Computed values

At the DFT (r2SCAN) level, magnesium thiogallate (space group No. 82) shows a r²SCAN energy gap without spin-orbit interaction of 3.36 eV. At the DFT (r2SCAN) level, CdAsBr (space group No. 11) shows a r²SCAN energy gap without spin-orbit interaction of 0.45 eV. At the DFT (r2SCAN) level, AuPS2 (space group Pm) shows a r²SCAN energy gap without spin-orbit interaction of 0.84 eV. At the DFT (r2SCAN) level, ordered Sr₀.₅Ca₀.₅AgP (space group No. 164) shows a r²SCAN energy gap without spin-orbit interaction of 0.54 eV. According to DFT (r2SCAN), silicon dioxide (space group No. 15) has a r²SCAN energy gap without spin-orbit interaction of 6.44 eV. Experimentally, SiO2 (phase not stated) has a band gap of 9.0 eV (indirect). At the DFT (r2SCAN) level, WMo₂Te₂Se₄ (space group No. 156) shows a r²SCAN energy gap without spin-orbit interaction of 0.59 eV. According to DFT (r2SCAN), MgIn₂GeN₄ (space group No. 121) has a r²SCAN energy gap without spin-orbit interaction of 1.24 eV. According to DFT (r2SCAN), Ca₃UP₄ (space group No. 13) has a r²SCAN energy gap without spin-orbit interaction of 0.93 eV. At the DFT (r2SCAN) level, ordered Cs₀.₁₂₅Rb₀.₅K₀.₃₇₅F (space group No. 166) shows a r²SCAN energy gap without spin-orbit interaction of 6.18 eV. At the DFT (r2SCAN) level, C₁₄H₁₆N₂OPd (space group No. 2) shows a r²SCAN energy gap without spin-orbit interaction of 2.04 eV. According to DFT (r2SCAN), SrAlSbO₅ (space group No. 15) has a r²SCAN energy gap without spin-orbit interaction of 3.66 eV. According to DFT (r2SCAN), Cs2KInH6 (space group Fm-3m) has a r²SCAN energy gap without spin-orbit interaction of 2.51 eV. At the DFT (r2SCAN) level, Tl₂AgAl₃F₁₂ (space group No. 166) shows a r²SCAN energy gap without spin-orbit interaction of 4.16 eV. According to DFT (r2SCAN), Cu2ZnSiSe3S (space group Cm) has a r²SCAN energy gap without spin-orbit interaction of 1.01 eV. At the DFT (r2SCAN) level, antimony sulfide iodide (space group No. 62) shows a r²SCAN energy gap without spin-orbit interaction of 1.70 eV. In experiments on it, the optical gap is 1.95 eV (paraelectric, 300 K, optical absorption edge). According to DFT (r2SCAN), BaZn2P2 (space group I4/mmm) has a r²SCAN energy gap without spin-orbit interaction of 0.14 eV. At the DFT (r2SCAN) level, (NH₄)₃(HSO₄)(SO₄) (space group No. 5) shows a r²SCAN energy gap without spin-orbit interaction of 5.77 eV. According to DFT (r2SCAN), C₁₀H₁₈OS₄ (space group No. 4) has a r²SCAN energy gap without spin-orbit interaction of 3.20 eV. At the DFT (r2SCAN) level, BiCdI (space group No. 11) shows a r²SCAN energy gap without spin-orbit interaction of 0.98 eV. At the DFT (r2SCAN) level, CsAgLaCl₅ (space group No. 15) shows a r²SCAN energy gap without spin-orbit interaction of 3.95 eV. According to DFT (r2SCAN), K₃InSi₂O₇ (space group No. 194) has a r²SCAN energy gap without spin-orbit interaction of 3.91 eV. According to DFT (r2SCAN), C6H8BrNO (space group P21/c) has a r²SCAN energy gap without spin-orbit interaction of 3.99 eV. At the DFT (r2SCAN) level, Sr₂Sb₂O₂Se₃ (space group No. 12) shows a r²SCAN energy gap without spin-orbit interaction of 0.94 eV. Experiment gives Sr2Sb2O2Se3 (P21/c) a band gap of 1.72 eV (powder, diffuse reflectance). At the DFT (r2SCAN) level, Sr₆N₃ClF₂ (space group No. 164) shows a r²SCAN energy gap without spin-orbit interaction of 2.02 eV. According to DFT (r2SCAN), Ca₂AuN (space group No. 166) has a r²SCAN energy gap without spin-orbit interaction of 0.94 eV. According to DFT (r2SCAN), TiFe3Si2 (space group P-3m1) has a r²SCAN energy gap without spin-orbit interaction of 0.32 eV. At the DFT (r2SCAN) level, Nb₃SIBr₃Cl₃ (space group No. 156) shows a r²SCAN energy gap without spin-orbit interaction of 1.01 eV. According to DFT (r2SCAN), K₄Na₂BiAs (space group No. 187) has a r²SCAN energy gap without spin-orbit interaction of 0.42 eV.